B4 Hg1 N4 (space group No. 187) by hybrid DFT (HSE06) => computed band gap 4.39 eV
B2 IrAl by DFT (r2SCAN) => electron-phonon interaction constant lambda 0.098, electron MFP at 300 K 122.5 nm
Li4 Na1 (space group No. 166) by DFT-PBE => heat of formation 0.04 eV atom⁻¹
Cl6 Mg1 Sn2 (space group No. 148) by r2SCAN+rVV10 => heat of formation -1.52 eV atom⁻¹
Be1 Pt1 Sr1(110) surface (space group No. 198) by r2SCAN+rVV10 => electron work function 2.23 eV
CoFe2V3O8 (space group R-3m) by DFT (r2SCAN) => largest atomic magnetic moment 3.48 Bohr magnetons, μ0M 0.00 T, FM stabilisation energy against the most favourable competing order -192 meV per magnetic atom
Cu1 Ir1 (space group No. 123) by DFT (r2SCAN) => heat of formation 0.27 eV atom⁻¹
Mg2GeSiN4 (space group Pc) by DFT-PBEsol => ε(0) 9.0
Mg1 O6 Sc2 Si1 (space group No. 146) by DFT (r2SCAN) => density 3.97 g/cm^3, energy above the lowest-energy combination of other phases 127 meV per atom, cohesive energy (E_coh) 6.49 eV atom⁻¹
C2 Ta1 Ti1 (space group No. 59), +2.4% [100] uniaxial strain, lateral dimensions fixed by WC => density of states within about 0.2 eV of the Fermi energy 0.308 states/eV per atom
Ag3 Pt1 (space group No. 221) by EAM (force field) => average volume per atom 15.9 A^3/atom
Na4 O12 Ti5 (space group No. 147) by DFT (r2SCAN) => density 3.73 g/cm^3, energy above the lowest-energy combination of other phases -14 meV per atom, cohesive energy (E_coh) 5.93 eV atom⁻¹
Be2 Fe5 Si3 (space group No. 166) by DFT (r2SCAN) => average volume per atom 9.7 A^3/atom
zinc oxide by DFT (LDA) => computed direct band gap 0.745 eV [experiment: band gap 3.2 eV (300 K)]
RbBS4 (space group C2/c) by r2SCAN+rVV10 => density 2.52 g/cm^3, energy above the lowest-energy combination of other phases 33 meV per atom, cohesive energy (E_coh) 3.92 eV atom⁻¹
Cu3 Li1 O2 (space group No. 166), temperature: 300, bands: hse06, carriers: holes, doping: 19 by perturbation theory (r2SCAN) => high-frequency dielectric constant used as input to AMSET 6.6
Ni3Sn2S2 (space group R-3m), on the lattice of Rh3Sn2S2 by DFT-PBE => density of states within about 0.2 eV of the Fermi energy 0.509 states/eV per atom
fcc Ir (space group Fm-3m) by LDA (VWN) => density of states within about 0.4 eV of the Fermi energy 0.939 states/eV per atom
S2 Sc1 Tl1 (space group No. 194) by DFT (r2SCAN) => density 5.61 g/cm^3, energy above the lowest-energy combination of other phases -20 meV per atom, cohesive energy (E_coh) 4.60 eV atom⁻¹
Lu1 Rb1 S2 (space group No. 166) by hybrid DFT (HSE06) => computed band gap 3.23 eV [experiment: Lu1 Rb1 S2 (R-3m): band gap 4.0 eV (doped, band edge in photoluminescence excitation)]
Al2 Ga1 N4 Y1 (space group No. 156), -3% axial strain in the [0001] direction by DFT-PBE => ε(0) 11.3
hexagonal Li3P (space group P63/mmc), +1% biaxial strain in the (11-20) plane by DFT-PBEsol => density 1.477 g/cm^3, out-of-plane strain ε⊥ for the (11-20) orientation -0.261 % [experiment: unstrained Li3P (Na3As type, P63/mmc): density 1.43 g/cm³ (298 K)]
CsNaAg4Te3 (space group P4/mmm) by r2SCAN+rVV10 => heat of formation -0.49 eV atom⁻¹
stannous sulfate (space group No. 11) by r2SCAN+rVV10 => heat of formation -1.50 eV atom⁻¹ [experiment: SnSO4 (Pnma): formation enthalpy -887 kJ/mol (298.15 K)]
hafnium oxide (space group No. 164), atomically thin sheet, 1 ML by DFT (r2SCAN) (remark: doubtful: it includes the strain energy of another functional's geometry) => heat of formation -3.50 eV atom⁻¹
uranium dioxide (space group No. 64) by r2SCAN+U => largest atomic magnetic moment 1.69 Bohr magnetons, μ0M 0.00 T, FM stabilisation energy against the most favourable competing order -1 meV per magnetic atom [experiment: UO2 (Fm-3m): ordered moment 1.82 μB (for U, neutron diffraction)]
C (space group R-3m) by rev-vdW-DF2 => lattice parameter along the a axis 2.465 Å, lattice constant c 20.43 Å, density 2.226 g/cm^3, average distance from each atom to its closest neighbor 1.423 Å, minimum distance from C to its nearest neighbors 1.423 Å, longest center-to-vertex distance in the C coordination polyhedron 1.423 Å [experiment: C (lonsdaleite, P63/mmc): density 3.51 g/cm³]
Cu2 Hf1 Ta1 (space group No. 187) by PET-OMAD-S (machine-learned potential) => Voigt–Reuss–Hill shear modulus 21.01 GPa, E_Hill 59.97 GPa, C11 152.2 GPa, C12 141.2 GPa, C13 100.5 GPa, C33 248.4 GPa
hcp Zn (space group P63/mmc), -2.4% biaxial strain in the (0001) plane by DFT-PBEsol => lattice parameter along the a axis 2.571 Å, lattice constant c 5.052 Å, density 7.510 g/cm^3, average distance from each atom to its closest neighbor 2.571 Å, minimum distance from Zn to its nearest neighbors 2.571 Å, longest center-to-vertex distance in the Zn coordination polyhedron 2.930 Å [experiment: unstrained Zn (P63/mmc): density 7130 kg/m³ (293 K); unstrained Zn (hexagonal, P63/mmc): a = 2.665, c = 4.946 Å]
Al2 Cu1 (space group No. 71) by DFT-PBEsol => density of states within about 0.2 eV of the Fermi energy 0.340 states/eV per atom, mean Fermi velocity ⟨vF⟩ 10.84 10⁵ m/s, Voigt–Reuss–Hill shear modulus 32.20 GPa, E_Hill 87.88 GPa, Poisson's ratio (Hill) 0.364, polycrystalline longitudinal elastic wave velocity vl 5.745 km s⁻¹ [experiment: Al2 Cu1 (I4/mcm): shear modulus 41.4 GPa (4.2 K, ultrasonic pulse-echo), Poisson's ratio 0.34 (4.2 K, ultrasonic pulse-echo); Al2 Cu1 (body-centred tetragonal, I4/mcm): Young's modulus 105 GPa]
Cu1 Rh1 (space group No. 123) by rSCAN (remark: doubtful: it includes the strain energy of another functional's geometry) => alloy formation energy referenced to the Fm-3m phases of rhodium and copper 143.9 meV per atom
Ir1 P1 Sr1 (space group No. 198) by PBEsol with the coupling to phonons => electronic heat capacity coefficient γel 1.95 mJ/(mol K²)